| Crystal | Space group | Theory | Result | expt. |
|---|---|---|---|---|
| LiCa3OsO6 | R-3c | r2SCAN+D3 | lattice constant a 9.212 Å; lattice constant c 10.698 Å | a = 9.274, c = 10.78 Å (290 K, diffraction) |
| MgFe2RuC | P4/mmm | r²SCAN | net moment 0.0 μB/atom | - |